DFT results

r²SCAN gives CeRu2Al10 intermetallic in Cmcm a bulk modulus B_0 of 117 GPa.

r²SCAN gives TiMn3Ir2Al2 in P-4m2 a bulk modulus B_0 of 154 GPa.

r²SCAN predicts that Mg15Cu intermetallic in P-6m2 has a bulk modulus B_0 of 42 GPa.

r²SCAN gives Ca5InAl2 intermetallic in I4/mcm a bulk modulus B_0 of 30 GPa.

r²SCAN predicts that ordered CdSe0.25S0.75 in R3m has a bulk modulus B_0 of 58 GPa.

PBE+U, Reuss's bound, as under hydrostatic pressure predicts that wolframite-type zinc tungstate has a bulk modulus B_0 of 129 GPa. Experimentally, it has a bulk modulus of 145 GPa (wolframite, powder, high-pressure x-ray diffraction).

r²SCAN gives MgZnPtO4 (magnesium zinc platinum oxide) in P4_122 a bulk modulus B_0 of 172 GPa.

r²SCAN gives Sc3Ag4Al4 in Immm a bulk modulus B_0 of 93 GPa.

PET-OMAD-S (machine-learned potential) predicts that Zr4C3P in Pm-3m has a bulk modulus B_0 of 207 GPa.

r²SCAN predicts that scandium trialuminide in R-3m has a bulk modulus B_0 of 91 GPa. Experimentally, ScAl3 (L12 ordered cubic, Pm-3m) has a bulk modulus of 91.5 GPa (298 K).

r²SCAN gives LaYRhAl4Si2 in I4mm a bulk modulus B_0 of 94 GPa.

r2SCAN+U gives inverse spinel CuFe2O4 in Imma a bulk modulus B_0 of 181 GPa.

r²SCAN gives Ni2IrPt in R-3m a bulk modulus B_0 of 247 GPa.

r²SCAN gives NaScB2O5 in P2_1/c a bulk modulus B_0 of 71 GPa.

PET-OMat-S (machine-learned potential) gives ordered Na2LiP0.5Sb0.5 in Amm2 a bulk modulus B_0 of 21 GPa.

r2SCAN+U predicts that monazite cerium phosphate has a bulk modulus B_0 of 119 GPa. In experiments on it, the bulk modulus is 121 GPa (polycrystal).